Simulation summary

| Crystal | Space group | Case | Theory | Remark | Result | experiment |
|---|---|---|---|---|---|---|
| TiCoN2 | P3m1, trigonal | - | r2SCAN meta-GGA | - | formation energy -0.88 eV/atom | - |
| TiTeO3F2 | P21/m, monoclinic | - | r2SCAN+rVV10 shifted to the HSE06 gap | - | onset of direct absorption at 1 per μm 4.49 eV; theoretical onset above band gap 0.07 eV; onset of direct absorption at 10 per μm 4.58 eV; direct absorption at 589 nm 0.00 per μm; efficiency of an ideal solar cell 0.5 μm thick by direct absorption 0.0 % | - |
| Bi2RhSr | Immm, orthorhombic | (001)-oriented surface | r2SCAN+rVV10 | - | surface energy 0.72 J/m2 | - |
| C11H11NO5Zn | P21 | - | r2SCAN+rVV10 shifted to the HSE06 gap | - | refractive index at long wavelengths 1.68; electronic permittivity 2.83; refractive index at 589 nm 1.71; birefringence at long wavelengths 0.174; birefringence at 589 nm 0.196; Abbe number 31 | - |
| orthorhombic Sr2SnS4 (010) with a cubic C (110) overlayer | - | - | r2SCAN+rVV10 | - | shortest distance across 1.94 Å | - |
| Au2Zr | P6/mmm, hexagonal | - | r2SCAN meta-GGA | - | nearest neighbours (Au–Au) 2.72 Å; nearest neighbours (Zr–Zr) 2.89 Å | - |
| Tb2OSeF2 | P63/m | at 600 K | r2SCAN meta-GGA | - | lattice thermal conductivity (a) 1.2 W/(m K); lattice thermal conductivity (b) 1.2 W/(m K); lattice thermal conductivity (c) 3.1 W/(m K) | - |
| MoTiN2 | R-3m, rhombohedral | - | optPBE-vdW | - | volume 10.0 Å³/atom | - |
| ScY3O6 | R-3, rhombohedral | (21-34)-oriented surface | r2SCAN meta-GGA | about 0.3 eV less on a face of like energy | surface semilocal electron affinity 0.33 eV; surface semilocal ionisation energy 5.53 eV | - |
| AlPt2SrSi | I-4m2, tetragonal | - | r2SCAN meta-GGA | - | reflectance (450 nm) 59 %; reflectance (550 nm) 64 %; reflectance (633 nm) 73 %; reflectance (650 nm) 73 % | - |
| Be2FrF5 | C2, monoclinic | - | r2SCAN meta-GGA | - | electron effective mass 0.51 m_e | - |
| SnRhZr10Sb4 | I422, tetragonal | - | r2SCAN meta-GGA | - | electrons per atom (filled shells, Zr 4d) 3.2; band centre from the Fermi level (filled shells, Zr 4d) -1.69 eV; electrons per atom (filled shells, Rh 4d) 8.2; band centre from the Fermi level (filled shells, Rh 4d) -2.77 eV; electrons per atom (filled shells, Sn 5s) 1.3; band centre from the Fermi level (filled shells, Sn 5s) -8.34 eV | - |
| Cu2ZrSc | P4mm, tetragonal | - | r2SCAN meta-GGA | - | density 6.349 g/cm³; mean distance to the nearest neighbour 2.677 Å; lattice constant a 3.272 Å; lattice constant c 6.431 Å; mean distance from the Sc site to its 5 nearest neighbours 2.776 Å | - |
| β-Zr2N2S (0001) with a fcc Pd (111) overlayer | - | - | r2SCAN+rVV10 with HSE06 band edges | this method failed a lab check: a barrier's change between two metals on one substrate | electron barrier 0.201 eV; hole barrier 1.23 eV | - |
| Sc4ZnMnSe8 | F-43m, cubic | - | PBEsol+U | - | largest spin moment on one atom 4.537 μB | - |
| AlMgCu2Te4 | I-42m, tetragonal | - | r2SCAN+rVV10 | - | volume 28.0 Å³/atom | - |
| Bi (0001)/C (111) (diamond type) interface | - | - | r2SCAN+rVV10 | this method failed its lab check | work of separation 0.33 J/m²; work of adhesion (at most twice the metal's surface energy) 0.33 J/m²; contact angle 86 degrees | Bi on C (graphite): work of adhesion = 0.095 J/m² (liquid metal, contact angle) |
| Al5Rh | I4/mcm, tetragonal | - | r2SCAN meta-GGA | - | permittivity at 633 nm (ε1) 6.9; permittivity at 633 nm (ε2) 29 | - |
| C40H34N4 | P-1, triclinic | - | r2SCAN+rVV10 | - | volume 8.9 Å³/atom | - |
| IrBa2O4 | I4/mmm, tetragonal | (100)-oriented surface, 8.0 Å thick film | DFT-LDA | - | work function 3.06 eV | - |
| orthorhombic Cu3AsS4 | - | neutral S monovacancy, under S-rich growth conditions, 2a site at x = 0, y = 0.16, z = 0.37 | r2SCAN meta-GGA | - | unrelaxed formation energy 1.86 eV; change of net moment 0.0 μB | - |
| Pt2Y3Si3 | Cmcm, orthorhombic | - | r2SCAN meta-GGA | - | colour CIELAB (L*) 73; colour CIELAB (a*) 4; colour CIELAB (b*) 2; colour CIELAB (C*) 5 | - |
| ZrPbO3 | Ima2, orthorhombic | - | SevenNet-0 (machine-learned potential) | - | volume 16.2 Å³/atom | ZrPbO3 (Pbam): volume = 14.25 Å³/atom (300 K, diffraction) |
| SnRuLi2O6 | Pnn2, orthorhombic | (100)-oriented surface, 9.8 Å thick film | PBEsol+DMFT | - | largest lasting moment of a d shell in the paramagnet 2.336 μB; largest instantaneous moment of a d shell 2.661 μB | - |
| Zr2N2Se | P63/mmc | - | HSE06 hybrid DFT | - | theoretical least direct gap 2.49 eV | - |
| NpCs2S2Cl2 | I4/mmm, tetragonal | - | r2SCAN+rVV10 | - | electron effective mass 2.80 m_e | - |
| Ir5V | Cmmm, orthorhombic | - | the bands' velocities (r2SCAN, with PBEsol's spin-orbit correction) | - | plasma energy in r2SCAN, with any correction for spin-orbit coupling 5.11 eV | - |
| Mn3Fe2CrP6O24 | P1, triclinic | - | HSE06 hybrid DFT | - | theoretical least direct gap 2.00 eV | - |
| AgAl23Sn12Te12 | P1 | - | HSEsol | - | theoretical band gap with spin-orbit coupling 0.69 eV; density 4.36 g/cm³; energy above competing phases 110 meV/atom | - |
| PtHf3S7Te | R3m, rhombohedral | - | r2SCAN meta-GGA | - | lowest optical phonon at the zone centre (negative if imaginary) 56.68 cm⁻¹ | - |
| CrCu2Cl6 | P-1, triclinic | - | r2SCAN+U+rVV10 | - | nearest neighbours (Cr–Cl) 2.34 Å; nearest neighbours (Cu–Cl) 2.35 Å | - |
| Mo2TiNb2 | I4/mmm, tetragonal | - | LAK | - | volume 17.6 Å³/atom | - |